First-principles data

LAK gives C15 NbCr2 [Fd-3m] (-0.8% uniaxial strain along [001]) a density of states within about 0.2 eV of the Fermi level of 0.916 states/eV per atom, an energy relative to the unstrained cell of 0.371 meV/atom and a uniaxial stress, positive in tension of -0.967 GPa. r2SCAN+rVV10 gives Na₃NbSe₆Sr₂ [C2/m] a quadrupole coupling size (Nb) of 25.5 MHz and a highest NQR line (Nb) of 4.18 MHz. r2SCAN+rVV10 predicts that Ti₃SiC₂(101̄2) (P6₃/mmc) on top of Al(100) (Fm3̄m) has a work of separation of 2.68 J/m², a shortest distance across of 1.98 Å and a contact potential of 0.268 eV. rev-vdW-DF2 predicts that B4P3N [Imm2] has a highest zone-centre vibration of the computed cell of 1149 cm⁻¹. DD-PBE0 predicts that a neutral silicon-on-titanium antisite in C₅Si₄Ti [Imm2] (50-atom cell) has a calculated widest gap near the Fermi level of 2.041 eV and a calculated gap between filled and empty levels of 2.041 eV. r2SCAN with HSE06 band edges predicts that a strontium dopant on a silver site in Ag₂AlGaS₄ [I4̄] (site 2c at 0 0.5 0.25, in the growth that favours it most) has a formation energy with Fermi level in mid gap of 1.43 eV. DFT-PBEsol predicts that Mo₉Ta₂ [C2/m] has a volume of 15.7 Å³ per atom. Experiment gives C4Cl4S3 (P-1) at ambient pressure a volume of 21.18 Å³/atom (180 K, diffraction). SevenNet-l3i5+D3(BJ) (machine-learned potential) gives C4Cl4S3 [P-1] (at 4.5 GPa) a volume of 15.9 Å³ per atom. DFT (r2SCAN) gives TiNi5P [P4/mmm] a field gradient Vzz (Ti) of 0.27 ×10²¹ V/m², a field gradient's asymmetry (Ti) of 0.00, a quadrupole coupling size (Ti) of 1.61 MHz, a highest NQR line (Ti) of 0.344 MHz, a field gradient Vzz (P) of 3.42 ×10²¹ V/m² and a field gradient's asymmetry (P) of 0.00. DFT (r2SCAN) gives O₁₁Sr₄Zr₄ [Pm] an elastic constant (C44) of 79.3 GPa, an elastic constant (C55) of 91.9 GPa, an elastic constant (C66) of 75.1 GPa, an elastic constant (C15) of -0.6 GPa, an elastic constant (C25) of -3.5 GPa and an elastic constant (C35) of 3.7 GPa. r2SCAN+rVV10 predicts that YP(100) (Fm3̄m) on top of LaPt₂(111) (Fd3̄m), fit 2 has a shortest distance across of 2.38 Å and a contact potential of 0.112 eV. hybrid DFT (HSE06) predicts that KNa4Pd3F12 [Im-3] has a calculated gap of one spin of 4.45 eV. DFT (r2SCAN) predicts that GeSn₃Y₅ [P6₃/mcm] has a states at Fermi level with spin-orbit coupling of 0.49 per eV per atom. hybrid DFT (HSE06) predicts that Cs2ZnFe3F12 [C2/m] has a calculated band gap of 1.24 eV. r2SCAN+SOC predicts that CB electrons in inverse perovskite AuK₃O (remark: The undoped crystal's own electrons and holes change the coefficient by 10 μV/K or more up to 10¹⁸ per cm³ at 600 K and up to 10¹⁹ at 900 K, and the second set's often at heavier doping and lower temperature too. Those values hang on the gap, and on giving electrons and holes the same relaxation time. r2SCAN usually makes a gap too narrow. HSE06 gives these bands a gap of 1.39 eV) has a highest power factor over relaxation time (300 K) of 8.5 ×10¹⁰ W/(m K² s), a highest power factor over relaxation time (600 K) of 24 ×10¹⁰ W/(m K² s) and a highest power factor over relaxation time (900 K) of 44 ×10¹⁰ W/(m K² s). r2SCAN+rVV10 predicts that Br₄KP [P2₁/c] has a field gradient Vzz (K) of -1.30 ×10²¹ V/m², a field gradient's asymmetry (K) of 0.39, a quadrupole coupling size (K) of 1.89 MHz, a highest NQR line (K) of 0.968 MHz, a field gradient Vzz (P) of -5.04 ×10²¹ V/m² and a field gradient's asymmetry (P) of 0.05. hybrid DFT (HSE06) gives Cs₂MgTe₄Ti [I4̄2m] a calculated band gap of 2.25 eV. r2SCAN+rVV10 shifted to the HSE06 gap predicts that BBa₂Cl₁₇Zr₆ [I4/m] has a refractive index at 589 nm (across c) of 2.26 and a refractive index at 589 nm (along c) of 2.35. optB88-vdW predicts that an isolated sheet of MoS₄Te₄W₃ [Cm] (2 layers) has a cleavage energy of 0.35 J/m². DFT (r2SCAN) gives CaCuZn₂ [Cmcm] a plasma frequency of 5.51 eV, a rms Fermi velocity of 7.26 ×10⁵ m/s, a resistivity times mean free path of 12.9 ×10⁻¹⁶ Ω m², a lowest plasma frequency of 3.68 eV, a highest plasma frequency of 6.37 eV and a resistivity times mean free path along best axis of 10.1 ×10⁻¹⁶ Ω m². r2SCAN+U predicts that AlBi₂FeO₆ [R3] has a bulk over shear modulus of 2.30, a longitudinal sound speed of 4.77 km/s, a transverse sound speed of 2.50 km/s, a mean sound speed of 2.80 km/s, a Debye temperature of 365 K and a minimum lattice thermal conductivity of 1.0 W/(m K). r2SCAN+rVV10 predicts that Hf₁₅O₃₂Si [P1] has a formation energy of -3.77 eV per atom. r2SCAN+rVV10 predicts that Pt(111) on top of rutile-structured GeO₂(101) (remark: this method failed a lab check: a work of adhesion's change between two substrates) has a work of separation of 1.42 J/m², a work of adhesion (at most twice the metal's surface energy) of 1.42 J/m² and a contact angle of 109 degrees. vdW-DF2 gives Ruddlesden–Popper O₇Sr₃Ti₂ [I4/mmm] a calculated smallest direct gap of 2.271 eV.